{"compound": "Ag₂TlKBr₆", "space_group": "R3", "method": "r2SCAN+rVV10", "band centre from the valence band top (filled shells, Ag 4d) [eV]": -2.46, "electrons per atom (filled shells, Br 4p)": 5.4, "band centre from the valence band top (filled shells, Br 4p) [eV]": -2.44}
{"compound": "NiLi₂Na₂TeO₆", "space_group": "C2", "method": "r2SCAN+U", "energy above hull [meV/atom]": 30, "density [g/cm³]": 4.55, "formation energy with spin-orbit coupling [eV/atom]": -1.765}
{"compound": "Ta₄BaO₆", "space_group": "P4/mmm", "method": "r²SCAN", "bulk modulus [GPa]": 220}
{"compound": "PdTiAs", "space_group": "Pnma", "method": "r²SCAN", "field gradient Vzz (Ti) [×10²¹ V/m²]": -2.44, "field gradient's asymmetry (Ti)": 0.29, "quadrupole coupling size (Ti) [MHz]": 14.6, "highest NQR line (Ti) [MHz]": 3.10, "field gradient Vzz (As) [×10²¹ V/m²]": 5.75, "field gradient's asymmetry (As)": 0.33}
{"compound": "SnAs", "space_group": "P63/mmc", "method": "GGA-PBEsol", "bulk modulus [GPa]": 55}
{"compound": "Ba2ZnGe2O7", "space_group": "P-421m", "method": "r²SCAN", "shear modulus [GPa]": 36.0, "Young's modulus [GPa]": 94.5, "Poisson ratio": 0.31, "density [g/cm³]": 5.09, "hydrostatic bulk modulus [GPa]": 83.5, "universal anisotropy index": 0.04}
{"compound": "InHfCu₂", "space_group": "Fm3̄m", "method": "PBEsol+SOC", "superconducting temperature at other mu star (0.10) [K]": 0.00, "superconducting temperature at other mu star (0.16) [K]": 0.00}
{"compound": "monoclinic magnesium wolframate", "method": "GGA-PBE", "bulk modulus [GPa]": 132, "experiment": "bulk modulus 160 GPa (wolframite, powder, high-pressure x-ray diffraction)"}
{"compound": "Au₂AgIrBa₈", "space_group": "P2/m", "method": "r²SCAN", "electrons per atom (filled shells, Ba 5p)": 6.0, "band centre from the Fermi level (filled shells, Ba 5p) [eV]": -14.44, "electrons per atom (filled shells, Ir 5d)": 8.9, "band centre from the Fermi level (filled shells, Ir 5d) [eV]": -1.98, "electrons per atom (filled shells, Ag 4d)": 9.9, "band centre from the Fermi level (filled shells, Ag 4d) [eV]": -5.23}
{"compound": "Pd2Pt5In", "space_group": "Pbam", "method": "r²SCAN", "resistivity times mean free path along worst axis [×10⁻¹⁶ Ω m²]": 12.9}
{"compound": "Cd4TeSe3", "space_group": "Pmm2", "method": "r2SCAN and r2SCAN+rVV10", "highest polar longitudinal frequency [cm-1]": 201}
{"compound": "ZnAu₃Sr₂Ge₄", "space_group": "P4̄m2", "method": "r²SCAN", "volume [Å³/atom]": 21.2}
{"compound": "NaCaLa6Al12Th8Si12O20", "space_group": "R-3m", "system": "(0001) surface", "method": "r²SCAN", "surface energy [J/m2]": 0.69}
{"compound": "Zr₆C₃O₂", "space_group": "C2/m", "method": "the RPA on formation and cohesion (on r2SCAN's orbitals)", "remark": "from hcp Zr", "formation energy by the RPA [eV per atom]": -1.67}
{"compound": "Fe₄P₃O₁₂", "space_group": "Cc", "method": "r2SCAN+U", "mean Bader basin volume (Fe) [Å³]": 10.3, "mean Bader basin volume (P) [Å³]": 2.7, "mean Bader basin volume (O) [Å³]": 14.1}
{"compound": "tetragonal CoPt(001) deposited on cubic PbS(100)", "method": "r2SCAN+rVV10", "shortest distance across [Å]": 2.21}
{"compound": "GaCo₇", "space_group": "Fm3̄m", "method": "r²SCAN", "density [g/cm³]": 8.96}
{"compound": "AuY₄Te₂Se", "space_group": "P2/m", "method": "r2SCAN+rVV10", "remark": "metallic, and in good metals electrons carry most of the heat", "bulk over shear modulus": 2.00, "longitudinal sound speed [km/s]": 4.08, "transverse sound speed [km/s]": 2.23, "mean sound speed [km/s]": 2.49, "Debye temperature [K]": 247, "minimum lattice thermal conductivity [W/(m K)]": 0.53}
{"compound": "Li6Ir2Ge", "space_group": "R-3m", "method": "r²SCAN", "resistivity times mean free path along worst axis [×10⁻¹⁶ Ω m²]": 38.0}
{"compound": "YTaO4", "space_group": "P-4m2", "system": "at 10 GPa", "method": "GGA-PBEsol", "volume [Å³/atom]": 10.7, "experiment": "YTaO4 (P2/c) at ambient pressure: volume 12.21 Å³/atom (diffraction)"}
{"compound": "BeSnSe₂", "space_group": "P6₃mc", "method": "r2SCAN+rVV10", "remark": "without LO-TO splitting", "highest zone-center phonon [cm-1]": 485}
{"compound": "Pd₃Ca₂Ge₂", "space_group": "C2/m", "method": "r²SCAN", "unscreened plasma energy of free electrons [eV]": 3.47, "least unscreened plasma energy over polarisations [eV]": 1.25, "lowest plasmon [eV]": 12.99, "plasmonic quality −ε1/ε2 at 633 nm": 0.30, "sunlight absorbed by an opaque piece [%]": 44, "daylight through a 10 nm film [%]": 38}
{"compound": "Al₃LiCs₂F₁₂", "space_group": "R3̄m", "system": "hydrogen in an interstitial position", "method": "HSE", "transition level above valence band (+1/-1) [eV]": 6.76, "transition level below conduction band (+1/-1) [eV]": 2.86}
{"compound": "KCoPO4·H2O", "space_group": "Pc", "method": "r2SCAN+U", "largest spin moment within a sphere [μB]": 2.61, "best other order less best altermagnet [meV per magnetic atom]": -0.7}
{"compound": "SnOHBr", "space_group": "C2/m", "method": "an optimally tuned hybrid (PBE-based, with a spin-orbit correction)", "computed excess of the least direct gap over the band gap, by the optimally tuned hybrid [eV]": 0.03}
{"compound": "rhombohedral NaInSe₂(101̄4)/tetragonal SrHCl(001) interface", "method": "r2SCAN+rVV10 with HSE06 band edges", "valence offset (film less substrate) [eV]": 1.17, "conduction offset (film less substrate) [eV]": -2.09}
{"compound": "PdLaP", "space_group": "F4̄3m", "method": "SCAN+rVV10", "electron effective mass [m_e]": 0.49}
{"compound": "BaPtAgSn2", "space_group": "P4/nmm", "method": "r²SCAN", "states at the Fermi level [per eV per atom]": 0.45}
{"compound": "BiSbTe2Br2", "space_group": "Pm", "method": "vdW-DF3-opt2", "energy of mixing from SbTeBr and BiTeBr in the P21/m structure [meV/atom]": 0.133}
{"compound": "NpK₃F₈", "space_group": "I4/mmm", "method": "r²SCAN", "energy above hull [meV/atom]": 0.0, "cohesive energy [eV/atom]": 4.57, "density [g/cm³]": 4.13, "formation energy with spin-orbit coupling [eV/atom]": -3.425}
{"compound": "bismuth trisulfide", "space_group": "P2₁/c", "method": "HSE06+D3(BJ)", "computed smallest direct gap [eV]": 1.215, "experiment": "Bi2S3 (Pnma): smallest direct gap 1.7 eV (electrodeposited film)"}
{"compound": "Cr₂W₂CN₃", "space_group": "P6̄m2", "system": "neutral interstitial carbon, 32-atom host supercell, chemical potentials taken from the elemental phases", "method": "optB88-vdW", "remark": "doubtful: it includes the strain energy of another functional's geometry", "formation energy [eV]": 3.80}